DFT results

At the DFT-LDA level, As2 Ba1 Mg2 (C2/m) shows a volume of 26 Å³/atom.

In the lab, CdTiO3 (R-3) shows a volume of 11.85 Å³/atom (diffraction). At the DFT-LDA level, ilmenite CdTiO3 (R-3) shows a volume of 11 Å³/atom.

At the r2SCAN meta-GGA level, Cl1 H1 Mg1 (Pnma) shows a volume of 17 Å³/atom.

As measured, AgI (P6mm) has a volume of 34.45 Å³/atom (diffraction). At the r2SCAN meta-GGA level, AgI (P3m1) shows a volume of 33 Å³/atom.

According to r²SCAN+rVV10, C1 Ir1 Na2 (P-3m1) has a volume of 18 Å³/atom.

At the Stillinger-Weber (force field) level, Cd3Se2S (Imm2) shows a volume of 27 Å³/atom.

According to HSE06 hybrid DFT, Ca1 O6 Sn2 Sr1 (R3) has a volume of 14 Å³/atom.

At the DFT (PBE) level, TaNb (Pm-3m) shows a volume of 18 Å³/atom.

Experiment gives unstrained ZrPtGe (Pnma) a volume of 16.91 Å³/atom (295 K, diffraction). According to DFT (PBEsol), ZrPtGe (F-43m) (-2% biaxial strain in the (111) plane) has a volume of 19 Å³/atom.

At the r2SCAN meta-GGA level, Ac1 Co1 O3 (Pm-3m) shows a volume of 12 Å³/atom.

At the DFT (PBE) level, Cs5 Pd1 Rb1 Te2 (I-4m2) shows a volume of 57 Å³/atom.

According to r2SCAN meta-GGA, C2 K2 O6 Sr1 (R-3m) has a volume of 15 Å³/atom.

According to r2SCAN meta-GGA, F2 O8 P3 Sc1 (P1) has a volume of 14 Å³/atom.

At the r²SCAN+D4 level, As2Te2Se (R-3m) shows a volume of 27 Å³/atom.

Experiment gives Ce1 N2 Sr1 (R-3m) a volume of 17.00 Å³/atom (diffraction). According to DFT (PBE), Ce1 N2 Sr1 (R-3m) has a volume of 17 Å³/atom.

According to r2SCAN meta-GGA, Ca1 Cu1 Ni4 (P-6m2) has a volume of 14 Å³/atom.